Computed values

[r²SCAN] CaGe3 in I4/mmm: plasma frequency ωp = 4.8 eV, r.m.s. band velocity at the Fermi level = 0.72 ×10⁶ m/s, sum of the spin-up and spin-down DOS at the Fermi energy = 0.35 per eV per atom, Eliashberg coupling constant λ = 0.98, transport electron-phonon coupling constant = 1.03, phonon energy at which the cumulative transport electron-phonon coupling reaches half its total = 10 meV; vs experiment: electron–phonon coupling constant = 0.72 (by McMillan's formula, McMillan formula)